DFT-r2SCAN gives Ca₂GeTe₂F₂ (P-4m2) an atomic volume of 23 Å^3/atom.

DFT-r2SCAN gives In4SiGe3O14 (R-3m) an atomic volume of 10 Å^3/atom.

r²SCAN+rVV10 predicts that La₆As₂N (P2₁/c) has an atomic volume of 28 Å^3/atom.

r²SCAN+rVV10 predicts that Bi₄Al₄Sc (P4/mmm) has an atomic volume of 25 Å^3/atom.

DFT-r2SCAN predicts that InAg₃ (I4/mmm) has an atomic volume of 18 Å^3/atom. When InAg3 (Pm-3m) is measured, the volume is 17.79 Å³/atom (diffraction).

r²SCAN+rVV10 gives C₁₄H₉Cl₂NO (P2₁) an atomic volume of 11 Å^3/atom.

r²SCAN+rVV10 predicts that YGaTe3 (Cmc21) has an atomic volume of 34 Å^3/atom.

DFT-PBEsol gives ThCr2Si2-type Ir₂GdSi₂ (+1% isotropic strain within the (001) plane) an atomic volume of 17 Å^3/atom.

r²SCAN+D3(BJ) gives hafnia (P-3m1) an atomic volume of 14 Å^3/atom. As measured, HfO2 (P21/c) has a volume of 11.53 Å³/atom (diffraction).

r²SCAN+rVV10 gives RhVTe4 (P2/m) an atomic volume of 25 Å^3/atom.

DFT-r2SCAN predicts that RuNiMgGe (F-43m) has an atomic volume of 13 Å^3/atom.

DFT-PBEsol gives hcp ruthenium metal (P6₃/mmc) an atomic volume of 13 Å^3/atom. As measured, Ru (P63/mmc) has a volume of 13.55 Å³/atom (diffraction).